Calculated properties

[r²SCAN] Pt2TiGa [I4/mmm]: atomic volume = 15.0 Å³ per atom
[r²SCAN] Mg4In4Ga [I4/mmm]: atomic volume = 22.6 Å³ per atom
[r²SCAN] SrCa2Pd3Pt6 [R-3m]: atomic volume = 18.6 Å³ per atom
[r²SCAN] Pd3AuCu4Sn4 [I4mm]: atomic volume = 17.1 Å³ per atom
[r²SCAN] RhZr32Te31 [Cm], treated as non-magnetic: atomic volume = 24.6 Å³ per atom
[GGA-PBEsol] Fe4RhGa5 [P4/mmm]: atomic volume = 12.0 Å³ per atom
[r²SCAN] SrZrF6 [Cmme]: atomic volume = 13.8 Å³ per atom
[r2SCAN+rVV10] Cs2Ga2Bi2O [C2/m]: atomic volume = 31.3 Å³ per atom
[HSE12s] SrMgRh2N2 [P4/mmm]: atomic volume = 16.2 Å³ per atom
[LDA] ordered Ba0.5Sr0.5CuZn [P-3m1]: atomic volume = 22.8 Å³ per atom
[r²SCAN] Ba2In2Al [C2/m]: atomic volume = 35.1 Å³ per atom
[r²SCAN] Rh2CuGe [Fm-3m]: atomic volume = 13.1 Å³ per atom
[r2SCAN+rVV10] SeF [P1]: atomic volume = 21.2 Å³ per atom
[GGA-PBEsol] half-Heusler ScPtBi: atomic volume = 22.3 Å³ per atom
[r2SCAN+rVV10] K3NdBi2Se6 [C2/m]: atomic volume = 30.1 Å³ per atom
[MACE-MPA-0 (machine-learned potential)] D024 HfPd3 [P63/mmc]: atomic volume = 16.2 Å³ per atom; vs measured: volume = 15.57 Å³/atom (diffraction)
[HSE06] In3Ga3NP4As [P1], +0.75% (010) biaxial strain: atomic volume = 21.6 Å³ per atom
[r²SCAN] Ag3ZnO2 [Pmm2]: atomic volume = 14.6 Å³ per atom
[r²SCAN] KPd2S3 [R-3m]: atomic volume = 22.9 Å³ per atom
[GGA-PBEsol] KRbLiHgF6 [I-4m2]: atomic volume = 14.8 Å³ per atom
[r²SCAN] La2CuAu3Al4 [P-4m2]: atomic volume = 20.3 Å³ per atom
[r²SCAN] Ta3WNi2 [Fmm2]: atomic volume = 15.1 Å³ per atom
[MACE-MPA-0 (machine-learned potential)] Pb3WO6 [C2/m]: atomic volume = 16.4 Å³ per atom
[GGA-PBEsol] BaLaCoS4 [I4mm]: atomic volume = 21.6 Å³ per atom